formula	symmetry	functional	result
scheelite-structured CaMoO$_4$(001)–Cu(111) interface	-	r²SCAN+rVV10 with HSE06 band edges	n-type Schottky barrier height 0.619 eV
AgInMg$_2$S$_4$	Pmn2$_1$	a hybrid's calculation of manganese's light (HSE06 ΔSCF on r²SCAN+U's structure, scaled to measurement)	Mn²⁺ emission energy 2.121 eV